| Element | First ionisation energy (kJ/mol) |
|---|---|
| No | 639 |
| Lr | 479 |